Calculations on the potassium zinc indium chloride KZnInCl6 (space group P312) with SevenNet-0 (machine-learned potential) (remark: without LO-TO splitting) yield a top optical phonon of 242 cm⁻¹. Calculations on Pb4SSe2Te (space group R3m) (at 6 GPa) with DFT-PBEsol (remark: without LO-TO splitting) yield a top optical phonon of 220 cm⁻¹. With DFT (r2SCAN), we obtain for the barium titanium oxide Ba3Ti2O7 (space group Fmm2) (remark: without LO-TO splitting) a top optical phonon of 616 cm⁻¹. Calculations on AsIn3S2 (space group Immm) with DFT-PBEsol (remark: without LO-TO splitting) yield a top optical phonon of 212 cm⁻¹. Calculations on Pb2Ti3O8 (space group Cm) with DFT (r2SCAN) (remark: without LO-TO splitting) yield a top optical phonon of 697 cm⁻¹. With MACE-MPA-0 (machine-learned potential), we obtain for intermetallic Pt3Au2 (space group R-3m) (shear strain of +4.5% between the [11-20] and [0001] directions) (remark: without LO-TO splitting) a top optical phonon of 153 cm⁻¹. Calculations on BaCu(SeO3)2 (space group C2/c) with DFT (r2SCAN) (remark: without LO-TO splitting) yield a top optical phonon of 840 cm⁻¹. With DFT-PBEsol, we obtain for NiSnF6 (space group R-3) (at 5 GPa) (remark: without LO-TO splitting) a top optical phonon of 584 cm⁻¹. With DFT (LDA), we obtain for BeZn2S3 (space group Imm2) (remark: without LO-TO splitting) a top optical phonon of 559 cm⁻¹. With r2SCAN+rVV10, we obtain for HgIBr (space group Cmc21) (remark: without LO-TO splitting) a top optical phonon of 220 cm⁻¹. In experiments on HgIBr (alloy, Cmc21), the highest zone-centre phonon is 226 cm⁻¹ (Raman spectroscopy). With DFT-PBEsol, we obtain for the magnesium cadmium sulfide MgCd2S3 (space group P-3m1) (biaxial ε∥ = +4.5%, (0001) plane) (remark: without LO-TO splitting) a top optical phonon of 285 cm⁻¹. With PET-OMat-S (machine-learned potential), we obtain for intermetallic MgRuCuSn (space group F-43m) (remark: without LO-TO splitting) a top optical phonon of 264 cm⁻¹.